Calculated properties

Within r2SCAN+SOC, an Ag-on-W substitution in beta-WB [Cmcm, No. 63] (1 of 14 replaced) is found to have a density of states within about 0.4 eV of the Fermi level of 0.347 states/eV per atom.
Within PBEsol, Al₂InNSb₂ [Cm, No. 8] is found to have a lowest optical phonon at the zone centre (negative if imaginary) of 16.90 cm⁻¹.
Within r2SCAN with HSE06 band edges, N vacancy in Ba3Ca2Si2N6 [C2/c] (site 8f at 0.06 0.45 0.37) is found to have a zero phonon line (electron capture at charge +2) of 1.72 eV, a relaxation energy (electron capture at charge +2) of 0.68 eV, a mean phonon energy (electron capture at charge +2) of 54 meV, a lower bound on the Huang Rhys factor (electron capture at charge +2) of 12.6, a classical barrier to nonradiative capture (electron capture at charge +2) of 0.40 eV and an emission peak if radiative (electron capture at charge +2) of 1.04 eV.
PtRhTi₂Si₂ [P6̄m2, No. 187] (with the lattice vectors of Ti₂RhPtGa₂) was studied in HSE06, where its lowest optical phonon at the zone centre (negative if imaginary) equals 109.7 cm⁻¹.
Sr2Rh4AuSb3 [P-4m2] was studied in r2SCAN, where its states at the Fermi level per eV per atom of its element (Sr 4d) equals 0.42, its states at the Fermi level per eV per atom of its element (Rh 4d) equals 0.81, its states at the Fermi level per eV per atom of its element (Au 5d) equals 0.23, its states at the Fermi level per eV per atom of its element (Sb 5s) equals 0.038 and its states at the Fermi level per eV per atom of its element (Sb 5p) equals 0.54.
Within r2SCAN, ZrScNaO₄ [Pmc2₁, No. 26] is found to have a density of 4.35 g/cm³, an energy above competing phases of 15 meV/atom and a cohesive energy of 6.53 eV/atom.
Zn₃PdBa [Pm3̄m, No. 221] was studied in r2SCAN, where its interband ε2 (0.5 eV) equals 42, its interband ε2 (0.75 eV) equals 21, its interband ε2 (1 eV) equals 4.9, its interband ε2 (1.25 eV) equals 4.6, its interband ε2 (1.5 eV) equals 11 and its interband ε2 (2 eV) equals 15.
Within r2SCAN, W₄VO₁₂ [Immm, No. 71] is found to have an energy of formation of -2.25 eV/atom.
the ZrOS(100)/LaOS(201) heterojunction was studied in r2SCAN+rVV10 with HSE06 band edges, where its valence offset (film less substrate) equals -1.64 eV and its conduction offset (film less substrate) equals -0.674 eV.
Within r2SCAN+rVV10, the 2D heterostructure SnSb₂Te₄/InSe is found to have a binding energy of 13.1 meV/Å², a spacing of 3.56 Å and an interface dipole of -0.0506 eV.
Within PBE0, FeOCl [Pmmn, No. 59] (remark: in its own antiferromagnetic order) is found to have a net moment of 0.00 μB/atom.
Within r2SCAN, GaRh₅Ti₂ [Pbam, No. 55] is found to have an electrons per atom (filled shells, Ga 4p) of 2.4 and a band centre from the Fermi level (filled shells, Ga 4p) of -3.54 eV.
CuHfAs₂ [P4/nmm, No. 129] was studied in r2SCAN, where its states at the Fermi level equals 0.36 per eV per atom.
Ga₄Zn [P4̄2₁c, No. 114] was studied in r2SCAN, where its nearest neighbours (Ga–Ga) equals 2.58 Å and its nearest neighbours (Zn–Ga) equals 2.64 Å.
Within HSE06+D3, Cl [Cmce, No. 64] (under an applied pressure of 1.5 GPa) is found to have a volume of 26.0 Å³/atom. In experiments on Cl (Cmce) at ambient pressure, the volume is 27.89 Å³/atom (55 K, diffraction).
CrIn₃F₆ [R3̄, No. 148] was studied in r2SCAN+U, where its volume equals 16.5 Å³/atom.
Within r2SCAN, Ir₂CrTa [P4/mmm, No. 123] is found to have a colour CIELAB (L*) of 80, a colour CIELAB (a*) of -2, a colour CIELAB (b*) of -1 and a colour CIELAB (C*) of 2.
Within LDA, Ge₂AsP [Amm2, No. 38] is found to have a density of states within about 0.4 eV of the Fermi level of 0.245 states/eV per atom.
Be2Sn2AsP3 [C2] was studied in r2SCAN, where its elastic constant (C11) equals 144 GPa, its elastic constant (C12) equals 50.3 GPa, its elastic constant (C13) equals 33.3 GPa, its elastic constant (C22) equals 128 GPa, its elastic constant (C23) equals 51.4 GPa and its elastic constant (C33) equals 144 GPa.
Within r2SCAN, CrLi₃H₇ [Cm, No. 8] is found to have an electron mass (at 3° from c) of 1.0 m_e, an electron mass (at 3° from the normal to the bc plane) of 5.2 m_e and an electron mass (along b) of 12 m_e.
Within r2SCAN+U, Ni₅Eu [P6/mmm, No. 191] is found to have a mean spins with what they induce (Eu) of 4.44 μB.
Within r2SCAN, a random alloy of Mg₀.₂₅Zn₀.₇₅GeP₂ [I4̄2d, No. 122] is found to have a mean nearest neighbour distances (Zn–P) of 2.38 Å and a mean nearest neighbour distances (Mg–P) of 2.49 Å.
Within r2SCAN, PtCoN [R3̄m, No. 166] is found to have a bulk modulus of 270 GPa.
Within r2SCAN with spin–orbit coupling, holes in TiLu₂O₅ [Cmcm, No. 63] is found to have a highest power factor over relaxation time (300 K) of 9.2 ×10¹⁰ W/(m K² s), a highest power factor over relaxation time (600 K) of 13 ×10¹⁰ W/(m K² s) and a highest power factor over relaxation time (900 K) of 14 ×10¹⁰ W/(m K² s).
Within PBEsol, In₂CuAsTe₂ [I4̄m2, No. 119] is found to have a shear modulus (Hill average) of 22.29 GPa, a Young's modulus (Hill average) of 58.56 GPa, an elastic constant C11 of 86.70 GPa, an elastic constant C12 of 27.52 GPa, an elastic constant C13 of 42.80 GPa and an elastic constant C33 of 71.90 GPa.
TlI-type SnS (uniaxial [010] strain of -1.6%) was studied in HSEsol, where its calculated smallest direct gap equals 0.967 eV and its median energy of the optical transitions equals 2.931 eV. When unstrained SnS (orthorhombic, Pnma) is measured, the smallest direct gap is 1.3 eV (approximate).
Within r2SCAN+U and HSE06, Sn₂CrBa₃O₉ [C2/m, No. 12] is found to have a highest polar longitudinal frequency of 763 cm-1.
Within HSE06, WTiNaKN₄ [I4̄, No. 82] is found to have an energy of formation of -0.79 eV/atom.
Within r2SCAN+rVV10 with HSE06 band edges, Cmcm InI(010) on P4/nmm BaHfN2(001) is found to have a valence offset (film less substrate) of -0.46 eV and a conduction offset (film less substrate) of -1.19 eV.
Ga₈Rh₃Tb₃ [Immm, No. 71] was studied in r2SCAN, where its wavelength (dip in reflectance) equals 480 nm and its reflectance (dip in reflectance) equals 49 %.
Within LDA, AuK₄Cl₃ [Pm3̄m, No. 221] is found to have an energy of formation of -1.59 eV/atom.
Within r2SCAN+rVV10, CuRh₂Ba₆ [C2/m, No. 12] is found to have a field gradient Vzz (Rh) of -2.52 ×10²¹ V/m², a field gradient's asymmetry (Rh) of 0.55, a field gradient Vzz (Cu) of -1.81 ×10²¹ V/m², a field gradient's asymmetry (Cu) of 0.82, a quadrupole coupling size (Cu) of 9.65 MHz and a highest NQR line (Cu) of 5.34 MHz.